ZrSb (#63) by r²SCAN+rVV10 -> volume 23.5 Å3/atom
Rh2VSn (I4/mmm) by GGA-PBE -> density ρ 10.12 g/cm3, signed distance to the hull of all other phases (positive above) 13 meV atom⁻¹, cohesive energy Ec 5.41 eV/atom, total density of states (TDOS) at EF 1.00 per eV per atom
KAgO2 (#63) by r²SCAN -> density ρ 3.98 g/cm3, signed distance to the hull of all other phases (positive above) 8 meV atom⁻¹, cohesive energy Ec 3.13 eV/atom
B2 TiRu by GGA-PBEsol -> elastic modulus C44 92.96 GPa, direction-averaged Drude plasma frequency 4.968 eV, direction-averaged ρλ 14.53 10⁻¹⁶ Ω m², Hill-averaged Poisson ratio 0.287, speed of sound (longitudinal, polycrystalline) 6.669 km s⁻¹, shear sound speed (polycrystalline) 3.645 km s⁻¹
Rb2LiPS4 (#15) by r²SCAN -> calculated Eg (direct) 3.28 eV
cubic strontium fluoride, (111) slab, 6.8 Å film by rev-vdW-DF2 -> surface electron affinity 1.72 eV
rock-salt NaBr (Fm-3m), -1% biaxial strain in the (110) plane by GGA-PBEsol (remark: without LO-TO splitting) -> highest-frequency Γ mode without LO–TO splitting 148 cm⁻¹; vs experiment: NaBr (Fm-3m): highest zone-centre phonon = 135 cm⁻¹ (film, far-infrared transmission)
MgPd2Zn (I4/mmm) by r²SCAN -> density ρ 8.56 g/cm3, signed distance to the hull of all other phases (positive above) -11 meV atom⁻¹, cohesive energy Ec 3.51 eV/atom, total density of states (TDOS) at EF 0.21 per eV per atom
K3Au3Sb2 (R-3m), Ge substituting for Sb, 1 in 8 by rVV10 (remark: doubtful: it includes the strain energy of another functional's geometry) -> substitutional energy 0.89 eV
SrBi2Te4 (#166) by HSE -> calculated energy band gap 1.12 eV
LaSbSiO6 (#149) by r²SCAN -> net spin moment 0.00 Bohr magnetons per atom
SrTh2N2F4 (#139) by Slack's formula on r²SCAN+rVV10's elastic constants -> phonon thermal conductivity at T = 300 K (Slack model) 6.4 W/(m·K)
KBaVS4 (#82) by GGA-PBE -> net spin moment 0.00 Bohr magnetons per atom
GeSiC2 (#115) by GFN1-xTB (tight binding) -> hole effective mass (harmonic mean over directions) 0.650 m₀
CsCl-type IrGa (#221) by r²SCAN -> density ρ 15.69 g/cm3, cohesive energy Ec 5.41 eV/atom, total density of states (TDOS) at EF 0.26 per eV per atom
Ti2CSn MAX phase (#194) by PW91 -> calculated energy band gap 0.00 eV
WMoS2Se2 (#187), at 6 GPa by r²SCAN -> calculated lowest direct bandgap 0.985 eV; vs experiment: WMoS2Se2 (alloy, P63/mmc): optical gap = 1.74 eV (nanostructure, UV-Vis absorbance)
CuAu-ordered Ga2PAs, +1.5% biaxial strain in the (001) plane by GGA-PBEsol -> lattice strain perpendicular to the (001) planes -1.375 %
rock-salt BaTe (Fm-3m) by WC -> hole effective mass (harmonic mean over directions) 0.346 m₀
Nb2AsP (P-6m2) by GGA-PBEsol -> enthalpy of formation -0.92 eV/atom
BaCu2Sb2 (I4/mmm) by r²SCAN -> enthalpy of formation -0.51 eV/atom
kagome metal CsTi3Bi5 by r²SCAN+rVV10 -> bulk elastic modulus 32 GPa
Cd3Se2Br2 (P-4m2) by r²SCAN+rVV10 -> electron DOS mass 0.19 m₀, smallest principal value of the conduction-band effective mass tensor 0.18 m₀, electron effective mass in the heaviest direction 0.23 m₀, vertical energy gap from the conduction band edge to the next band up 2.01 eV, hole DOS mass 2.30 m₀, smallest principal effective mass of holes 0.77 m₀
magnesium zirconate (MgZrO3) (#148) by r²SCAN -> enthalpy of formation -3.36 eV/atom